r²SCAN predicts that Y3Cu6Sn5 in Immm has an interband ε2 (3 eV) of 16 and an interband ε2 (5 eV) of 9.1.

r²SCAN predicts that Mn3C in Pnma has a bulk modulus of 116 GPa.

When MnB2 (P6/mmm) is measured, the volume is 7.93 Å³/atom (diffraction). OFR2 predicts that MnB2 in Cmmm (remark: not the ground state) has a volume of 7.5 Å³ per atom.

r²SCAN+rVV10 gives RaFe2Se4 in I4/m a magnetic moment of 0.00 μB per atom.